{"compound": "Fe2AsI", "space_group": "P4mm", "system": "2D sheet, 1-layer-thick film", "method": "PBE+D3(BJ)", "cleavage energy [J/m2]": 0.65}
{"compound": "half-Heusler TaCoSn", "space_group": "F-43m", "method": "PBEsol", "lowest ω_opt(Γ) (< 0 if imaginary) [1/cm]": 185.0, "ε∞ (isotropic average)": 21.22, "directionally averaged lattice thermal conductivity κL at room temperature [W/(m K)]": 21.34, "mean κ_lat of the monoisotopic crystal at room temperature [W/(m K)]": 21.78, "isotropically averaged refractive index n(λ → ∞)": 4.606, "birefringence Δn (ne − no)": 0.000, "observed": "thermal conductivity = 5.7 W/(m K) (300 K, less the electrons' part)"}
{"compound": "Li2NpAs2", "space_group": "I4/mmm", "method": "PBE", "mean atomic volume [Å³/atom]": 18.3}
{"compound": "CuCrO4", "space_group": "Cmcm", "method": "r2SCAN", "crystal density [g/cm3]": 4.28, "cohesion energy [eV/atom]": 4.56}
{"compound": "NaGeP", "space_group": "R3m", "method": "r2SCAN+rVV10", "mean atomic volume [Å³/atom]": 21.6}
{"compound": "Rb3TlF6", "space_group": "I4/mmm", "method": "r2SCAN", "ε∞": 2.05, "frequency of the lowest-lying optic mode at the zone centre [1/cm]": -119, "maximum phonon frequency ω_max at Γ (with NAC) [1/cm]": 494}
{"compound": "BaGeN2", "space_group": "Cmce", "method": "r2SCAN", "ε∞": 5.33, "frequency of the lowest-lying optic mode at the zone centre [1/cm]": 70, "maximum phonon frequency ω_max at Γ (with NAC) [1/cm]": 882, "average frequency ω_avg of the polar lattice vibrations [1/cm]": 123}
{"compound": "KLiBe2As2", "space_group": "P-3m1", "method": "r2SCAN", "crystal density [g/cm3]": 3.14, "cohesion energy [eV/atom]": 3.17}
{"compound": "PtTeI", "space_group": "P42/mmc", "method": "r2SCAN+rVV10, for the best-conducting or the mean polarisation", "ħω_p of the lowest plasmon (most conductive polarisation or polarisation average) [eV]": 18.12}
{"compound": "AgBiSe2", "space_group": "P-3m1", "method": "a learned potential, harmonic, on a structure that the potential relaxed and DFT didn't", "frequency of the softest zone-centre optic mode with a machine-learning interatomic potential (negative when imaginary) [1/cm]": 44, "maximum phonon frequency at Γ from a machine-learned interatomic potential (no NAC) [1/cm]": 153, "lowest vibrational wavenumber among modes that double the unit cell (machine-learned force field, negative when imaginary) [1/cm]": 17, "imaginary soft-mode frequency from an ML potential (most negative value, 0 if none) [1/cm]": 0, "MLIP maximum phonon frequency [1/cm]": 181, "average phonon frequency from a machine-learning interatomic potential [1/cm]": 92}
{"compound": "Pb4SnSe5", "space_group": "R-3m", "method": "r2SCAN+rVV10", "formation energy from the elements [eV/atom]": -0.62}
{"compound": "LiNi3O4", "space_group": "Immm", "system": "double counting: following, kelvin: 600", "method": "PBEsol+DMFT at 600 K with no U on the anions, paramagnetic", "gap in the paramagnetic DMFT spectral function [eV]": 0.0, "largest screened local moment along one axis from paramagnetic DMFT [Bohr magnetons]": 1.6, "largest DMFT instantaneous local moment m_inst along the spin quantisation axis [Bohr magnetons]": 1.79}
{"compound": "MgPtSn", "space_group": "F-43m", "system": "wavelength: 633, thickness: 10", "method": "PBEsol", "CIELAB a*": -2, "b* component in CIE L*a*b* color space": 52, "CIELAB chroma C*ab": 52, "solar absorptance of a flat surface [%]": 26, "visible light transmission (VLT) at 10 nm film thickness [%]": 64, "photon-energy span of the hyperbolic band [eV]": 0.00}
{"compound": "K3MnCrO8", "space_group": "R3m", "method": "HSE06", "calculated smallest direct band-gap energy Eg,dir [eV]": 2.10}
{"compound": "ZrNbMoC2", "space_group": "R3m", "method": "r2SCAN", "bulk modulus B [GPa]": 229}
{"compound": "MgCd2ZnSe4", "space_group": "R3m", "method": "PBEsol", "calculated band gap Eg [eV]": 0.89}
{"compound": "InTaOF4", "space_group": "C2", "method": "HSE06", "calculated band gap Eg [eV]": 4.08}
{"compound": "CeBeN2", "space_group": "Cmcm", "method": "r2SCAN", "mean atomic volume [Å³/atom]": 10.9}
{"compound": "Ta3SbSe10", "space_group": "Pmm2", "method": "PBEsol", "crystal density [g/cm3]": 5.801, "mean nearest-neighbor separation [Å]": 2.515, "unit-cell parameter a [Å]": 4.905, "cell length b [Å]": 5.143, "c [Å]": 16.50, "avg. 1NN shell distance (Se site) [Å]": 2.591}
{"compound": "ZrTiN2", "space_group": "P-6m2", "method": "PBEsol", "calculated band gap Eg [eV]": 0.00}
{"compound": "La2CoMnO6", "space_group": "C2/m", "method": "r2SCAN", "formation energy from the elements [eV/atom]": -2.83}
{"compound": "InGaN2", "space_group": "R-3m", "system": "-1% biaxial strain parallel to (0001)", "method": "PBEsol", "unit-cell parameter a [Å]": 3.107, "c [Å]": 15.53, "crystal density [g/cm3]": 8.155, "mean nearest-neighbor separation [Å]": 2.177, "d_min(Ga–first shell) [Å]": 2.140, "distance from Ga to its farthest first-shell neighbor [Å]": 2.140}
{"compound": "Hf2CuSb3", "space_group": "P-4m2", "method": "r2SCAN", "electrical resistivity at 300 K [μΩ-cm]": 44.1}
{"compound": "Au2Re3Se6", "space_group": "C2/c", "method": "r2SCAN", "mean atomic volume [Å³/atom]": 24.7}